Calculated properties

## Ti3Ni3Rh (P63/m)
r2SCAN results
E_above_hull: 90 meV per atom
cohesion energy: 5.24 eV/atom
DOS at EF: 0.76 per eV per atom
Sommerfeld constant without mass enhancement: 12.46 mJ/(mol K²)
density ρ: 7.55 g/cc

## cadmium monoxide (CdO) (P63/mmc)
PET-OMAD-S (machine-learned potential) results
lowest zone-center optical phonon frequency (negative if imaginary): 90.83 1/cm
average linear thermal expansion coefficient at 300 K: 9.760 ppm/°C
overall Grueneisen parameter (T = 300 K): 1.424
constant-pressure heat capacity at 300 K: 44.26 J/(mol K)
S_298.15: 57.08 J/(mol K)
expt.: CdO (B1, Fm-3m): heat capacity 43.43 J/(mol K) (298 K); CdO (Fm-3m): linear thermal expansion coefficient 14 10⁻⁶/K (300 K, handbook value); CdO (monteponite, Fm-3m): standard entropy 54.8 J/(mol K) (298.15 K)

## Mg2InSn2 (P4/mbm)
r2SCAN results
E_above_hull: 88 meV per atom
cohesion energy: 2.54 eV/atom
DOS at EF: 0.28 per eV per atom
Sommerfeld constant without mass enhancement: 3.30 mJ/(mol K²)
density ρ: 5.36 g/cc
spin-orbit-corrected formation energy per atom: -0.068 eV/atom

## HfRuIrIn (F-43m)
r2SCAN results
E_above_hull: 0.0 meV per atom
cohesion energy: 6.25 eV/atom
DOS at EF: 0.08 per eV per atom
Sommerfeld constant without mass enhancement: 0.80 mJ/(mol K²)
density ρ: 14.63 g/cc
spin-orbit-corrected formation energy per atom: -0.702 eV/atom

## Y2ZrP3 (I4/mmm)
PBEsol results
lowest zone-center optical phonon frequency (negative if imaginary): 103.5 1/cm
average linear thermal expansion coefficient at 300 K: 8.668 ppm/°C
overall Grueneisen parameter (T = 300 K): 1.522
constant-pressure heat capacity at 300 K: 137.82 J/(mol K)
S_298.15: 166.80 J/(mol K)

## YIrB4 (Cmmm)
r2SCAN results
E_above_hull: 49 meV per atom
cohesion energy: 6.66 eV/atom
DOS at EF: 0.18 per eV per atom
Sommerfeld constant without mass enhancement: 2.52 mJ/(mol K²)
density ρ: 8.75 g/cc
spin-orbit-corrected formation energy per atom: -0.652 eV/atom

## Y3MgRh8 (R3m)
r2SCAN results
E_above_hull: 0.0 meV per atom
cohesion energy: 5.47 eV/atom
DOS at EF: 0.56 per eV per atom
Sommerfeld constant without mass enhancement: 15.7 mJ/(mol K²)
density ρ: 8.97 g/cc

## V4GaSnC2 (P-6m2)
PBEsol+DMFT results
Sommerfeld constant: 15.248 mJ/(mol K²)

## Sr2Ag4In5 (Fmmm)
r2SCAN results
E_above_hull: 83 meV per atom
cohesion energy: 2.74 eV/atom
DOS at EF: 0.36 per eV per atom
Sommerfeld constant without mass enhancement: 9.2 mJ/(mol K²)
density ρ: 6.99 g/cc

## LaMg2PtSi (I4mm)
r2SCAN results
E_above_hull: 21 meV per atom
cohesion energy: 4.34 eV/atom
DOS at EF: 0.36 per eV per atom
Sommerfeld constant without mass enhancement: 4.25 mJ/(mol K²)
density ρ: 6.33 g/cc
spin-orbit-corrected formation energy per atom: -0.787 eV/atom

## CaMnP4O12 (C2/c)
r²SCAN+U results
heat capacity at constant volume (50 K): 50 J/(mol K)
heat capacity at constant volume (100 K): 121 J/(mol K)
heat capacity at constant volume (200 K): 223 J/(mol K)
heat capacity at constant volume (298 K): 286 J/(mol K)
heat capacity at constant volume (600 K): 382 J/(mol K)
heat capacity at constant volume (1000 K): 421 J/(mol K)

## InGaTeO6 (P-31c)
r2SCAN results
50 K vibrational entropy: 7.2 J/(mol K)
100 K vibrational entropy: 33.3 J/(mol K)
200 K vibrational entropy: 96.3 J/(mol K)
298 K vibrational entropy: 153.9 J/(mol K)
600 K vibrational entropy: 284.4 J/(mol K)
1000 K vibrational entropy: 392.4 J/(mol K)

## SrRu2O6 (P-31m), (10-10)-plane biaxial strain: +0.8%
PBEsol+DMFT results
Sommerfeld constant: 9.765 mJ/(mol K²)

## Co4ZnSi3 (R3)
r2SCAN results
E_above_hull: 31 meV per atom
cohesion energy: 4.64 eV/atom
DOS at EF: 0.21 per eV per atom
Sommerfeld constant without mass enhancement: 3.92 mJ/(mol K²)
density ρ: 7.29 g/cc

## Fe-B-W glass (28 at.% B and 8 at.% W, balance Fe)
r2SCAN results
remark: a learned potential made the glass
vibrational entropy S_vib at 300 K: 2.84 k_B per atom
ZPE: 53.8 meV per atom

## Y2HfN3 (Immm)
r2SCAN results
E_above_hull: 22 meV per atom
cohesion energy: 6.79 eV/atom
DOS at EF: 0.18 per eV per atom
Sommerfeld constant without mass enhancement: 2.52 mJ/(mol K²)
density ρ: 8.22 g/cc
spin-orbit-corrected formation energy per atom: -1.956 eV/atom

## Ca3Mg2 (P4/mbm)
r2SCAN results
E_above_hull: 51 meV per atom
cohesion energy: 1.96 eV/atom
DOS at EF: 0.93 per eV per atom
Sommerfeld constant without mass enhancement: 11.00 mJ/(mol K²)
density ρ: 1.60 g/cc

## Fe3Sn2 with Co on 4 of 12 Fe sites and Al on 2 of 8 Sn sites
r2SCAN results
remark: it fails the test of stability
volume change relative to the constituent elements: -6.43 %
formation enthalpy: -0.0453 eV/atom
E(compound) − E(competing phases): 0.1098 eV/atom

## SeBr2Cl3F6 (C2/m)
r²SCAN+rVV10 results
E_above_hull: 106 meV per atom
cohesion energy: 2.25 eV/atom
DOS at EF: 0.11 per eV per atom
Sommerfeld constant without mass enhancement: 3.1 mJ/(mol K²)
density ρ: 2.85 g/cc

## CrRh8Pt2 (C2/m)
r2SCAN results
E_above_hull: 33 meV per atom
cohesion energy: 5.39 eV/atom
DOS at EF: 1.09 per eV per atom
Sommerfeld constant without mass enhancement: 28.2 mJ/(mol K²)
density ρ: 13.71 g/cc
spin-orbit-corrected formation energy per atom: -0.080 eV/atom

## YIr3Cu2 (P6/mmm)
r2SCAN results
E_above_hull: 107 meV per atom
cohesion energy: 5.88 eV/atom
DOS at EF: 0.60 per eV per atom
Sommerfeld constant without mass enhancement: 8.52 mJ/(mol K²)
density ρ: 13.63 g/cc
spin-orbit-corrected formation energy per atom: -0.347 eV/atom

## YRu (Pm-3m)
PBEsol+DMFT results
Sommerfeld constant: 3.452 mJ/(mol K²)

## TaW2Mo (Pm)
PBEsol+DMFT results
Sommerfeld constant: 3.312 mJ/(mol K²)

## Sr4PdGa (C2/c)
r2SCAN results
E_above_hull: 52 meV per atom
cohesion energy: 2.71 eV/atom
DOS at EF: 0.56 per eV per atom
Sommerfeld constant without mass enhancement: 7.92 mJ/(mol K²)
density ρ: 3.97 g/cc

## WMo2CoRu (Fmm2)
PBEsol+DMFT results
Sommerfeld constant: 15.565 mJ/(mol K²)

## aluminium
r2SCAN results
London length λL: 19 nm
coherence length: 4900 nm
electronic specific heat coefficient γ including electron-phonon enhancement: 1.2 mJ/(K² mol of formula units)
density of states at the Fermi level for both spins: 0.38 per eV per atom
plasma energy ħω_p: 12.4 eV
rms Fermi velocity: 1.57 ×10⁶ m/s
expt.: Sommerfeld coefficient 1.35 mJ/(mol K²) (face-centered cubic), plasma energy 14.8 eV

## iridium(III) fluoride (IrF3) (R-3c)
r2SCAN results
50 K vibrational entropy: 7.2 J/(mol K)
100 K vibrational entropy: 23.6 J/(mol K)
200 K vibrational entropy: 58.0 J/(mol K)
298 K vibrational entropy: 86.8 J/(mol K)
600 K vibrational entropy: 148.4 J/(mol K)
1000 K vibrational entropy: 197.2 J/(mol K)

## Mg2TaNb3N6 (C2/m)
r2SCAN results
E_above_hull: 106 meV per atom
cohesion energy: 6.23 eV/atom
DOS at EF: 0.09 per eV per atom
Sommerfeld constant without mass enhancement: 2.6 mJ/(mol K²)
density ρ: 7.89 g/cc
spin-orbit-corrected formation energy per atom: -1.280 eV/atom

## thortveitite (scandium pyrosilicate) (Sc2Si2O7)
PBEsol results
average linear thermal expansion coefficient at 300 K: 1.952 ppm/°C
overall Grueneisen parameter (T = 300 K): 0.397
constant-pressure heat capacity at 300 K: 185.0 J/(mol K)
S_298.15: 165.1 J/(mol K)
expt.: linear thermal expansion coefficient 5.4 10⁻⁶/K (polycrystal, 295 to 1523 K, dilatometry up to 1250 °C)

## Ba2GeSb2 (C2/m)
r²SCAN+rVV10 results
E_above_hull: 57 meV per atom
cohesion energy: 3.75 eV/atom
DOS at EF: 0.019 per eV per atom
Sommerfeld constant without mass enhancement: 0.25 mJ/(mol K²)
density ρ: 5.62 g/cc
spin-orbit-corrected formation energy per atom: -0.927 eV/atom

## Ti3AuC (Cmcm)
r2SCAN results
E_above_hull: 29 meV per atom
cohesion energy: 5.71 eV/atom
DOS at EF: 0.64 per eV per atom
Sommerfeld constant without mass enhancement: 7.55 mJ/(mol K²)
density ρ: 8.04 g/cc
spin-orbit-corrected formation energy per atom: -0.716 eV/atom

## VSn3S7Se (P3m1)
PBEsol+DMFT results
Sommerfeld constant: 74.60 mJ/(mol K²)